Simulation summary

* Bi2Cs3I6Cl3 (P-3m1): r2SCAN-L calculated smallest direct gap 2.33 eV [lab value: optical gap = 2.07 eV]
* CsCdInTe3 (C2/c): MS2 calculated smallest direct gap 1.53 eV [lab value: band gap = 1.78 eV (monoclinic)]
* double perovskite TiZnGd2O6: hybrid DFT (HSE06) calculated smallest direct gap 4.80 eV [lab value: band gap = 3.8 eV (powder, diffuse reflectance)]
* Ge5Te4S (Imm2): r2SCAN+rVV10 calculated smallest direct gap 0.45 eV, calculated energy gap including spin-orbit interaction 0.25 eV
* C12H14N4S2 (P-1): hybrid DFT (HSE06) calculated smallest direct gap 3.90 eV, calculated energy gap including spin-orbit interaction 3.82 eV
* jalpaite CuAg3S2, at the r2SCAN geometry: LAK calculated smallest direct gap 0.82 eV [lab value: band gap = 1.05 eV (tetragonal, 298 K, direct, approximate value)]
* TlSbO3 (P-31c): hybrid DFT (HSE06) calculated smallest direct gap 3.51 eV, calculated energy gap including spin-orbit interaction 3.41 eV
* Ga2Ru (Fddd): r2SCAN0 calculated smallest direct gap 2.34 eV